Simulation summary

compound; space group; case; lab value; method; result
AgSbOS; Pbcm; -; -; DFT-r2SCAN; "field gradient Vzz (Ag) -11.8 ×10²¹ V/m²; field gradient's asymmetry (Ag) 0.91; field gradient Vzz (O) -8.27 ×10²¹ V/m²; field gradient's asymmetry (O) 0.63; quadrupole coupling size (O) 5.12 MHz; highest NQR line (O) 1.44 MHz"
V2PtN; R-3m, rhombohedral; -; -; DFT-r2SCAN; sizes of spin moments (with spin-orbit coupling, V) 0.58 μB
Cu2NiSiO5; C2/m, monoclinic; for T = 600 K; -; r2SCAN+U; "lattice thermal conductivity 2.6 W/(m K); isotopically pure lattice thermal conductivity 2.6 W/(m K); lattice thermal conductivity in 100 nm grains 2.1 W/(m K); lattice thermal diffusivity 0.77 mm²/s; isochoric heat capacity 3.34 MJ/(m³ K); heat capacity weighted anharmonic linewidth percent of frequency 5.9"
Sc4AgIn3; P4/mmm, tetragonal; -; -; DFT-r2SCAN; "unscreened plasma energy of free electrons 3.29 eV; least unscreened plasma energy over polarisations 3.13 eV; lowest plasmon 12.39 eV; sunlight absorbed by an opaque piece 45 %; daylight through a 10 nm film 26 %; width of hyperbolic range 0.00 eV"
Al2TeS4; I4/m, tetragonal; -; -; DFT-r2SCAN; "bulk over shear modulus 0.98; longitudinal sound speed 4.18 km/s; transverse sound speed 2.75 km/s; mean sound speed 3.01 km/s; Debye temperature 311 K; minimum lattice thermal conductivity 0.65 W/(m K)"
In2O3; R-3; +1.5% shear strain between [11-20] and [1-100]; "unstrained In2O3 (Ia-3): refractive index = 1.9985 (minimum-deviation prism); unstrained In2O3 (bixbyite, Ia-3): electronic permittivity = 4.6"; DFT-r2SCAN; "lowest optical phonon at the zone centre (negative if imaginary) 111.8 cm⁻¹; mean electronic relative permittivity 4.253; long-wavelength refractive index (mean over directions) 2.062"
TaTiWMo5; P42/mmc, tetragonal; -; -; DFT-PBEsol; "transverse speed of sound in a polycrystal 2.982 km/s; elastic Debye temperature 397.9 K"
PdTe2Se; P-1, triclinic; -; -; r2SCAN+rVV10; formation energy -0.2 eV per atom
tetragonal CuFe2O4; -; -; CuFe2O4 (phase not stated): saturation magnetisation = 0.17 T (saturation); DFT-HSE06; "largest atomic moment 4.04 μB; magnetisation 1.42 T"
open-framework Si (Si24); Cmcm, orthorhombic; p-type carriers; -; HSE06+SOC; "Seebeck coefficient at 600 K (doping 1e+18 per cm³) 485 μV/K; Seebeck coefficient at 600 K (doping 1e+19 per cm³) 289 μV/K; Seebeck coefficient at 600 K (doping 1e+20 per cm³) 116 μV/K"
TiAl; Pnma, orthorhombic; -; -; DFT-r2SCAN; "quadrupole coupling size (Al) 5.11 MHz; highest NQR line (Al) 1.48 MHz"
FeRu3Al4; I4/mmm, tetragonal; -; -; DFT-r2SCAN; "log moment slope with log volume 0.88; hydrostatic bulk modulus 194 GPa"